First-principles data

Rb₂In₂As₂O [C2/m, No. 12], calculated at 300 K
functional: r2SCAN+rVV10
lattice thermal conductivity (κ_l) along [100]: 2.5 W/(m·K)
lattice thermal conductivity κ_l in the b direction: 2.5 W/(m·K)
lattice thermal conductivity along the c axis: 1.2 W/(m·K)

BaNp(PO₄)₂ [C2/c, No. 15]
functional: r2SCAN+U
average Bader volume per Ba atom: 24.0 Å^3
average Bader volume per Np atom: 15.5 Å^3
average Bader volume per P atom: 2.7 Å^3
average Bader volume per O atom: 14.1 Å^3

Ca3SnO5 [I4/mcm]
functional: mBJ
electron effective mass: 0.58 m0

MgNiMnF6 [P-421m], temperature: 300
functional: Boltzmann equation in r2SCAN+U
remark: without scattering by spins
κ_l,avg at room temperature from r²SCAN+U: 7.30 W/(m·K)
lattice thermal conductivity along the least conductive direction at room temperature (BTE, r2SCAN+U): 6.78 W/(m·K)
ratio of maximum to minimum directional lattice thermal conductivity at room temperature from the Boltzmann transport equation with r2SCAN+U: 1.24

Ba₂RuZnN [P4/mmm, No. 123]
functional: hybrid DFT (HSE06)
single-crystal elastic constant C33: 283.7 GPa
single-crystal elastic constant C44: 20.74 GPa
Poisson's ratio (Hill): 0.276
aggregate compressional wave velocity V_P: 4.077 km s⁻¹
polycrystalline shear wave velocity: 2.267 km s⁻¹
Debye temperature Θ_D from the average sound velocity: 256.6 K

Ba₂ScGaTe₅ [Cmc2₁, No. 36]
functional: hybrid DFT (HSE06)
ε_∞: 7.54
optical index n: 2.75
birefringence: 0.194
electronic zero-frequency reflectivity R(0): 0.217
electronic polarizability: 50.4 Å³ per formula unit

W₂MoTe₂Se₄ [P3m1, No. 156]
functional: r2SCAN+rVV10
E_above_hull: 66 meV per atom
cohesive energy per atom: 4.74 eV atom⁻¹
density: 8.34 g/cm^3
DFT+SOC formation energy: -0.426 eV atom⁻¹

BaCu₂Sn₂ [C2/m, No. 12]
functional: DFT (r2SCAN)
number of electrons in occupied 5p states per Sn atom: 3.3
occupied Sn 5p band center relative to the Fermi level: -2.45 eV

Bi2(SeO3)2(SeO4) [C2/c], Cl on O's site, site 8f at 0.21 0.4 0.02
functional: hybrid DFT (HSE06)
ε(+1/0) − E_v: 2.48 eV
donor ionization energy (+1/0): 2.51 eV
acceptor ionization energy (0/−1): 3.25 eV
E_c − ε(0/−1): 1.74 eV

SrCa₇Mn₇TiO₂₂ [Cm, No. 8]
functional: r2SCAN+U
size of the Ti NMR quadrupolar coupling C_Q: 38.5 MHz
highest-frequency Ti NQR line: 8.24 MHz

NaCoScCl₆ [P3̄1c, No. 163]
functional: r2SCAN+U
electric field gradient V_zz at Na: -0.178 ×10²¹ V/m²
Na-site field-gradient asymmetry parameter: 0.00
size of the Na NMR quadrupolar coupling C_Q: 0.447 MHz
highest-frequency Na NQR line: 0.224 MHz
electric field gradient V_zz at Co: 8.19 ×10²¹ V/m²
Co-site field-gradient asymmetry parameter: 0.00

AuSn₂ [I4/mcm, No. 140]
functional: DFT (r2SCAN)
mean atomic volume: 23.9 Å^3/atom
expt.: AuSn2 (Pbca): volume = 23.72 Å³/atom (diffraction)